formula & theory & remark & cell volume per atom [Å³ per atom] & observed \\
\hline
hexagonal cesium vanadium trichloride & r²SCAN & not the ground state & 28.3 & volume 26.79 Å³/atom (diffraction) \\